DFT results

With rVV10, we obtain for Tl2CeP2S7 (P21/c) a magnetic moment of 0.08 Bohr magnetons per atom.

With HSE06, we obtain for orthorhombic BiSe₂ (Ibam) an electronic DOS in a window of about ±0.4 eV centered on the Fermi energy of 0.193 states/eV per atom.

Calculations on orthorhombic Sr₂Cu₃Ge (Fmmm) with r2SCAN yield a Sr 4d contribution to N(EF) in states per eV per Sr atom of 0.38, a Cu 3d contribution to N(EF) in states per eV per Cu atom of 0.11, a Ge 4s contribution to N(EF) in states per eV per Ge atom of 0.038 and a Ge 4p contribution to N(EF) in states per eV per Ge atom of 0.88.

Calculations on SrSnV2O8 (P-3m1) with r2SCAN yield an average volume per atom of 15.4 Å3/atom.

Calculations on tetragonal Ni₁₂Ga₃As (P4/mmm) with r2SCAN yield an electric field gradient Vzz at As of 2.28 ×10²¹ V/m², an EFG asymmetry parameter η at the As site of 0.00, a size of the As NMR quadrupolar coupling CQ of 17.1 MHz and a highest NQR transition frequency for As of 8.56 MHz.

With LDA, we obtain for trigonal Mg₂BeCd₃Te₆ (P3m1) (remark: doubtful: it includes the strain energy of another functional's geometry) a formation enthalpy of -0.45 eV atom⁻¹.

With r²SCAN+U, we obtain for a (11-1)-oriented α-BaCr₂O₇ surface (spin polarization neglected) a surface formation energy of 0.26 J m-2.

With r²SCAN+U, we obtain for Sr2PbO4-type Mn₂GeO₄ an energy offset ΔE to the next same-spin valence band of 0.00 eV.

With r2SCAN, we obtain for orthorhombic Zr₂NiSi (Amm2) a magnetic moment of 0.19 Bohr magnetons per atom.

With LDA, we obtain for ilmenite-type ZnSiO₃ (R-3) an average volume per atom of 8.7 Å3/atom. In the lab, ZnSiO3 (C2/c) shows a volume of 11.05 Å³/atom (diffraction).

Calculations on triclinic ZnMnSiO₅ (P-1) with r²SCAN+U yield an electron occupation of the 3d subshell per zinc atom of 9.9, a centroid of the occupied Zn 3d PDOS (E_VBM = 0) of -4.57 eV, an electron occupation of the 3d subshell per manganese atom of 4.7, a centroid of the occupied Mn 3d PDOS (E_VBM = 0) of -4.07 eV, an electron occupation of the 3p subshell per silicon atom of 0.9 and a centroid of the occupied Si 3p PDOS (E_VBM = 0) of -4.72 eV.

Calculations on orthorhombic FeCoNiPt (Pmmm) with r2SCAN yield an electric field gradient Vzz at Fe of 1.65 ×10²¹ V/m², an electric field gradient Vzz at Co of -3.66 ×10²¹ V/m², an EFG asymmetry parameter η at the Co site of 0.12, a size of the Co NMR quadrupolar coupling CQ of 37.2 MHz and a highest NQR transition frequency for Co of 7.95 MHz.

Calculations on Sr2AuIn8 (P4/mmm) with r2SCAN yield a Sr 4d contribution to N(EF) in states per eV per Sr atom of 0.49, an Au 5d contribution to N(EF) in states per eV per Au atom of 0.12, an In 5s contribution to N(EF) in states per eV per In atom of 0.10 and an In 5p contribution to N(EF) in states per eV per In atom of 0.40.

With r²SCAN+rVV10, we obtain for HgOsO4 (C2/c) a density of states at the Fermi energy of 0.39 per eV per atom.

With r²SCAN+rVV10, we obtain for monoclinic Sr₃As₂F (C2/c) an energy above hull (E_hull) of 82 meV per atom, a cohesion energy of 4.15 eV atom⁻¹ and a density ρ of 4.32 g/cm³.

Calculations on HgAsSb (P3m1) with LDA (remark: without LO-TO splitting) yield a top zone-centre optical mode of 167 cm-1.

With r2SCAN, we obtain for a (100)-oriented γ′-V₂O₅ surface a surface formation energy of 0.25 J m-2.

With DD-RSH-CAM, we obtain for an Al antisite on the Zn site (Al_Zn) in gahnite (ZnAl₂O₄) a (0/1+) thermodynamic transition level above the valence band edge of 7.84 eV and a (0/1+) thermodynamic transition level below the conduction band edge of 0.07 eV.

With PBEsol, we obtain for orthorhombic Ti₃CoPd₂Ge₃ (Amm2) (+1% (001) biaxial strain) an electronic DOS in a window of about ±0.2 eV centered on the Fermi energy of 0.819 states/eV per atom, a total energy per atom referenced to zero strain of 1.895 meV per atom and a direction-averaged in-plane stress σip (positive for tension) of 2.476 GPa.

With r2SCAN, we obtain for Ti3Ru4Si (R-3m) a formation enthalpy of -0.89 eV atom⁻¹.

With r²SCAN+rVV10, we obtain for rhombohedral FeIn₂SnO₆ (R3) (remark: doubtful: the run may have ended in a false, metastable or unconverged electronic or spin state) a magnetic moment of 0.42 Bohr magnetons per atom.

With r²SCAN+rVV10, we obtain for Sn4As3 (R-3m) a density ρ of 6.66 g/cm³, a ΔE vs. competing phases of -7 meV per atom, a cohesion energy of 3.38 eV atom⁻¹ and a DOS at EF of 0.26 per eV per atom.

With HSE06, we obtain for a neutral Sc-site vacancy (V_Sc) (next to 1 As, 2 Bi and 3 Se) in monoclinic Sc₄BiAsSe₂ (P2/m) (32-atom cell, μi = μi(pure element)) (remark: doubtful: it includes the strain energy of another functional's geometry) a formation energy E_f of 1.18 eV.

With r2SCAN, we obtain for marcasite FeTe2 (Pnnm) a length of lattice vector a of 5.246 angstrom, a length of lattice vector b of 6.246 angstrom and a c of 3.880 angstrom. In experiments on it, a = 5.29, b = 6.27, c = 3.86 Å (on the paper's own axes).

With an optimally tuned hybrid with spin-orbit coupling, we obtain for cubic Ba₃SrSc₂Ta₂O₁₂ (Pn-3m) a calculated Eg of 5.23 eV.

Calculations on Na2TiV2Se6 (P-1) with r2SCAN yield a titanium site moment of 0.22 μ_B.

With r2SCAN, we obtain for rhombohedral Mg₃ZnSe₄ (R-3m) a minimum optical phonon frequency ω_min at the Γ point (imaginary modes negative) of 50.86 cm-1.

Calculations on the Zr–vacancy complex (Zr_Y–V_O) in bixbyite Y₂O₃ with HSE06 (remark: another spin is within 0.1 eV) yield a total magnetic moment in charge state -1 of 0 μ_B.

Calculations on cubic HfOS (P2₁3) (temperature: 300, carriers: holes, doping: 19) with r2SCAN yield a ratio of the maximum p-type power factor along the best axis to the worst-axis power factor at the same carrier concentration (AMSET, 300 K) of 1.0, a p-type zT_max at 300 K for an assumed κ_lat of 0.41, a hole deformation potential of 2.1 eV and an ε_inf specified in the AMSET settings of 6.6.

With r²SCAN+rVV10, we obtain for monoclinic RhS₄ (P2₁/c) an ε″ (interband, 3 eV) of 8.8 and an ε″ (interband, 5 eV) of 6.2.

Calculations on cubic Rh₇Ir (Fm-3m) with r2SCAN yield a rigidity modulus of 171 GPa, a Young's modulus of 429 GPa, a Poisson ratio of 0.26, a density ρ of 13.8 g/cm³, a K of 295 GPa and a universal anisotropy index A^U of 0.26.

With PBEsol+DMFT, we obtain for trigonal Ta₃WTi₂C₆ (P-3m1) (uniaxially strained by +0.5% along [11-20]) a largest long-lived d-shell local moment in the paramagnetic state of 0.059 μ_B, a largest instantaneous d-shell magnetic moment of 1.508 μ_B and a mass enhancement m*/m of 1.030.